DFT results

With DFT-r2SCAN, we obtain for La4IrAu (P21/m) a formation energy relative to the convex hull of 44 meV/atom, an E_coh of 5.01 eV atom⁻¹, a density of states at the Fermi level of 1.10 per eV per atom, a bare linear specific-heat coefficient γb of 15.54 mJ/(mol K²), a density of 8.53 g cm⁻³ and a formation enthalpy with spin-orbit coupling of -0.632 eV atom⁻¹.
Calculations on amorphous Ca38B37Si25 oxide with r2SCAN+rVV10 (remark: a learned potential made the glass) yield a vibrational entropy at 300 K of 1.94 k_B per atom and a zero-point energy of 98.7 meV/atom.
Calculations on LaZrBi3 (Pbcm) with r2SCAN+rVV10 yield a formation energy relative to the convex hull of 49 meV/atom, an E_coh of 4.30 eV atom⁻¹, a density of states at the Fermi level of 0.41 per eV per atom, a bare linear specific-heat coefficient γb of 4.80 mJ/(mol K²), a density of 9.39 g cm⁻³ and a formation enthalpy with spin-orbit coupling of -0.716 eV atom⁻¹.
With r2SCAN, harmonic, we obtain for La8Rh5Cu (I-4) a band-edge frequency ratio f_upper/f_lower of the first phononic bandgap calculated with r2SCAN (1 if no gap exists) of 1, a vibrational zero-point energy at the r²SCAN level of 15.2 meV/atom and a vibrational entropy S_vib at 298 K (r2SCAN) of 701 J/(mol K).
With PBEsol+DMFT, we obtain for CrIr3 (Pm-3m) (+1.5% uniaxial strain along [111], other dimensions held) a coefficient of the T-linear term in the electronic heat capacity of 18.996 mJ/(mol K²).
With r2SCAN, harmonic, we obtain for Sc3IrO6 (R-3) a band-edge frequency ratio f_upper/f_lower of the first phononic bandgap calculated with r2SCAN (1 if no gap exists) of 1, a vibrational zero-point energy at the r²SCAN level of 69.2 meV/atom and a vibrational entropy S_vib at 298 K (r2SCAN) of 171 J/(mol K).
Calculations on LaCu2Si2 (I4/mmm) with DFT-r2SCAN yield a formation energy relative to the convex hull of 0.0 meV/atom, an E_coh of 4.83 eV atom⁻¹, a density of states at the Fermi level of 0.28 per eV per atom, a bare linear specific-heat coefficient γb of 3.30 mJ/(mol K²) and a density of 6.28 g cm⁻³. Measurements on LaCu2Si2 (I4/mmm) find a Sommerfeld coefficient of 4 mJ/(mol K²) (ThCr2Si2 type, approximate).
With PBEsol+DMFT, we obtain for PtCu2Te6 (P-31m) a coefficient of the T-linear term in the electronic heat capacity of 9.549 mJ/(mol K²).
With DFT-r2SCAN, we obtain for KYSiS4 (P21) a phonon contribution to the entropy (T = 50 K) of 23.1 J/(mol K), a phonon contribution to the entropy (T = 100 K) of 70.7 J/(mol K), a phonon contribution to the entropy (T = 200 K) of 150.5 J/(mol K), a phonon contribution to the entropy (T = 298 K) of 208.6 J/(mol K), a phonon contribution to the entropy (T = 600 K) of 322.7 J/(mol K) and a phonon contribution to the entropy (T = 1000 K) of 409.5 J/(mol K).
With r2SCAN+U, we obtain for Ba2CrNbO6 (P63/mmc) an equilibrium volume at room temperature of 13.65 Å³/atom, a ρ(300 K) of 6.27 g cm⁻³, a static-lattice bulk modulus of 149 GPa, a bulk modulus B at 0 K of 145 GPa, a bulk modulus B at room temperature of 142 GPa and a Cp at room temperature of 203 J/(mol K).
With DFT-r2SCAN, we obtain for Cu2Au3Al2 (C2/m) a formation energy relative to the convex hull of 81 meV/atom, an E_coh of 3.81 eV atom⁻¹, a density of states at the Fermi level of 0.27 per eV per atom, a bare linear specific-heat coefficient γb of 4.41 mJ/(mol K²), a density of 12.06 g cm⁻³ and a formation enthalpy with spin-orbit coupling of -0.211 eV atom⁻¹.
With PET-MAD, anharmonic (SCPH), at 300 K, on a structure that the potential relaxed and DFT didn't, we obtain for Ag2MoO4 (Fd-3m) (temperature: 300) an equilibrium volume at room temperature (SCPH, MLIP) of 14.46 Å³/atom and a vibrational entropy at 300 K by SCPH in a learned potential of 212.1 J/(mol K). In the lab, it shows a volume of 14.45 Å³/atom (298 K, diffraction) and a standard entropy of 213 J/(mol K) (298.15 K).
With r2SCAN+rVV10, we obtain for ScTi2Te4 (C2/m) a formation energy relative to the convex hull of 7 meV/atom, an E_coh of 4.50 eV atom⁻¹, a density of states at the Fermi level of 0.40 per eV per atom, a bare linear specific-heat coefficient γb of 6.65 mJ/(mol K²), a density of 5.90 g cm⁻³ and a formation enthalpy with spin-orbit coupling of -1.056 eV atom⁻¹.
With DFT-r2SCAN, we obtain for LaMg2Zn (F-43m) a formation energy relative to the convex hull of 32 meV/atom, an E_coh of 2.42 eV atom⁻¹, a density of states at the Fermi level of 0.44 per eV per atom, a bare linear specific-heat coefficient γb of 4.12 mJ/(mol K²) and a density of 4.39 g cm⁻³.
With DFT-r2SCAN, we obtain for Li8TaO6 (P-1) a constant-volume heat capacity at 50 K of 20 J/(mol K), a constant-volume heat capacity at 100 K of 76 J/(mol K), a constant-volume heat capacity at 200 K of 198 J/(mol K), a constant-volume heat capacity at 298 K of 270 J/(mol K), a constant-volume heat capacity at 600 K of 342 J/(mol K) and a constant-volume heat capacity at 1000 K of 362 J/(mol K).
With DFT-r2SCAN, we obtain for CaLaAsTe (R3m) a frequency of the lowest Γ-point optical mode (negative values denote imaginary frequencies) of 91.16 cm^-1, a mean coefficient of linear thermal expansion at room temperature of 11.95 ppm/°C, an α⊥c(300 K) of 11.86 ppm/°C, a c-axis coefficient of thermal expansion (CTE) at room temperature of 12.14 ppm/°C, a mode-averaged Grüneisen parameter at room temperature of 1.428 and a Cp(300 K) of 98.04 J/(mol K).
With DFT-r2SCAN, we obtain for CaSc3(BO3)4 (R32) a formation energy relative to the convex hull of 54 meV/atom, an E_coh of 6.74 eV atom⁻¹, a density of states at the Fermi level of 0.35 per eV per atom, a bare linear specific-heat coefficient γb of 16.4 mJ/(mol K²) and a density of 3.09 g cm⁻³.
With DFT-r2SCAN, we obtain for YNiSi2 (Cmcm) a formation energy relative to the convex hull of 0.0 meV/atom, an E_coh of 5.40 eV atom⁻¹, a density of states at the Fermi level of 0.34 per eV per atom, a bare linear specific-heat coefficient γb of 3.20 mJ/(mol K²) and a density of 5.24 g cm⁻³.
Calculations on La2YAlN (P4/mmm) with r2SCAN+rVV10 yield a formation energy relative to the convex hull of 84 meV/atom, an E_coh of 5.20 eV atom⁻¹, a density of states at the Fermi level of 0.44 per eV per atom, a bare linear specific-heat coefficient γb of 5.20 mJ/(mol K²) and a density of 5.47 g cm⁻³.
With r2SCAN+U, we obtain for KFeCl3 (Pnma) a phonon contribution to the entropy (T = 50 K) of 20.0 J/(mol K), a phonon contribution to the entropy (T = 100 K) of 64.5 J/(mol K), a phonon contribution to the entropy (T = 200 K) of 134.5 J/(mol K), a phonon contribution to the entropy (T = 298 K) of 180.5 J/(mol K), a phonon contribution to the entropy (T = 600 K) of 265.5 J/(mol K) and a phonon contribution to the entropy (T = 1000 K) of 329.0 J/(mol K).
With DFT-r2SCAN, we obtain for Zr3Mn2Ni4 (P-1) a formation energy relative to the convex hull of 33 meV/atom, an E_coh of 5.02 eV atom⁻¹, a density of states at the Fermi level of 0.82 per eV per atom, a bare linear specific-heat coefficient γb of 17.37 mJ/(mol K²) and a density of 7.78 g cm⁻³.
Calculations on Y3SiS2 (P-3m1) with DFT-r2SCAN yield a formation energy relative to the convex hull of 67 meV/atom, an E_coh of 5.64 eV atom⁻¹, a density of states at the Fermi level of 0.29 per eV per atom, a bare linear specific-heat coefficient γb of 4.14 mJ/(mol K²) and a density of 4.37 g cm⁻³.
With DFT-r2SCAN, we obtain for CaYPt (Pnma) a formation energy relative to the convex hull of 10 meV/atom, an E_coh of 4.88 eV atom⁻¹, a density of states at the Fermi level of 0.84 per eV per atom, a bare linear specific-heat coefficient γb of 5.94 mJ/(mol K²), a density of 6.88 g cm⁻³ and a formation enthalpy with spin-orbit coupling of -0.901 eV atom⁻¹.
Calculations on InGa5 (P4/mmm) with DFT-r2SCAN yield a formation energy relative to the convex hull of 135 meV/atom, an E_coh of 2.63 eV atom⁻¹, a density of states at the Fermi level of 0.38 per eV per atom, a bare linear specific-heat coefficient γb of 5.34 mJ/(mol K²) and a density of 6.66 g cm⁻³.
Calculations on Tl5Hg2I4Br5 (I4/mcm) with r2SCAN+rVV10 yield a phonon contribution to the entropy (T = 50 K) of 286 J/(mol K), a phonon contribution to the entropy (T = 100 K) of 520 J/(mol K), a phonon contribution to the entropy (T = 200 K) of 782 J/(mol K), a phonon contribution to the entropy (T = 298 K) of 939 J/(mol K), a phonon contribution to the entropy (T = 600 K) of 1218 J/(mol K) and a phonon contribution to the entropy (T = 1000 K) of 1421 J/(mol K).
Calculations on La2Nb2N3 (C2/m) with DFT-r2SCAN yield a formation energy relative to the convex hull of 72 meV/atom, an E_coh of 6.27 eV atom⁻¹, a density of states at the Fermi level of 0.53 per eV per atom, a bare linear specific-heat coefficient γb of 8.75 mJ/(mol K²) and a density of 7.29 g cm⁻³.
Calculations on Ir4InSb12 (Im-3) with DFT-r2SCAN yield a formation energy relative to the convex hull of 55 meV/atom, an E_coh of 3.95 eV atom⁻¹, a density of states at the Fermi level of 0.35 per eV per atom, a bare linear specific-heat coefficient γb of 13.9 mJ/(mol K²), a density of 9.44 g cm⁻³ and a formation enthalpy with spin-orbit coupling of -0.325 eV atom⁻¹.
Calculations on ScHf2InN (P4/mmm) with DFT-r2SCAN yield a formation energy relative to the convex hull of 106 meV/atom, an E_coh of 5.75 eV atom⁻¹, a density of states at the Fermi level of 0.62 per eV per atom, a bare linear specific-heat coefficient γb of 7.30 mJ/(mol K²), a density of 10.02 g cm⁻³ and a formation enthalpy with spin-orbit coupling of -0.961 eV atom⁻¹.
Calculations on ScHfRuGa (P4mm) with DFT-r2SCAN yield a formation energy relative to the convex hull of 93 meV/atom, an E_coh of 5.56 eV atom⁻¹, a density of states at the Fermi level of 0.29 per eV per atom, a bare linear specific-heat coefficient γb of 2.68 mJ/(mol K²), a density of 9.33 g cm⁻³ and a formation enthalpy with spin-orbit coupling of -0.683 eV atom⁻¹.
With DFT-r2SCAN, we obtain for ordered Ba0.5Ca2.5Mg2 (P4/mmm) a formation energy relative to the convex hull of 28 meV/atom, an E_coh of 1.98 eV atom⁻¹, a density of states at the Fermi level of 0.87 per eV per atom, a bare linear specific-heat coefficient γb of 10.20 mJ/(mol K²) and a density of 2.02 g cm⁻³.
Calculations on PtPdSi (Pnma) with PBEsol+DMFT yield a coefficient of the T-linear term in the electronic heat capacity of 1.395 mJ/(mol K²).
Calculations on the (110) surface of Cu3GeO4 (Pmn21) (8.3 Å film) with PBEsol+DMFT yield a coefficient of the T-linear term in the electronic heat capacity of 6.968 mJ/(mol K²).